{"compound": "amorphous Sc0.6Ca0.4O1.3 on 4H-SiC", "method": "r2SCAN with hybrid band edges", "remark": "a learned potential made the glass", "hole barrier [eV]": 2.098}
{"compound": "α-neodymium metaborate", "system": "Vac_{B} center, site 4e at 0 0.78 0.25, in the growth that favours it most", "method": "r2SCAN with HSE06 band edges", "formation energy with Fermi level at valence band top (charge -3) [eV]": 11.88}
{"compound": "hexagonal ZnHf2N", "space_group": "P63/mmc", "system": "at 1.5 GPa", "method": "HSE", "lowest optical phonon at the zone centre (negative if imaginary) [cm⁻¹]": 48.51}
{"compound": "monoclinic TaFrBr6", "space_group": "C2/c", "method": "r2SCAN+rVV10", "energy of formation [eV/atom]": -1.36}
{"compound": "trirutile magnesium ditantalate", "system": "-1.6% uniaxial strain along [110]", "method": "DD-RSH-CAM", "calculated smallest direct gap [eV]": 5.611, "observed": "unstrained MgTa2O6 (P42/mnm): band gap 4.28 eV (absorption edge in optical transmission)"}
{"compound": "InCl3", "space_group": "R-3", "method": "r2SCAN+rVV10", "energy above hull [meV/atom]": 0.0, "cohesive energy [eV/atom]": 3.11, "density [g/cm³]": 3.50, "observed": "InCl3 (C2/m): cohesive energy 2.92 eV per atom (heats of formation), density 3.46 g/cm³ (298 K)"}
{"compound": "Cs2LiAl3F12", "space_group": "R-3m", "method": "r²SCAN", "nearest neighbours (Al–F) [Å]": 1.75, "nearest neighbours (Li–F) [Å]": 2.06, "nearest neighbours (Cs–F) [Å]": 3.02}
{"compound": "rhombohedral CrSc6O12", "space_group": "R-3", "method": "r²SCAN", "electrons per atom (filled shells, Sc 3d)": 1.2, "band centre from the valence band top (filled shells, Sc 3d) [eV]": -2.50, "electrons per atom (filled shells, Cr 3d)": 3.8, "band centre from the valence band top (filled shells, Cr 3d) [eV]": -4.12, "electrons per atom (filled shells, O 2p)": 4.9, "band centre from the valence band top (filled shells, O 2p) [eV]": -2.07}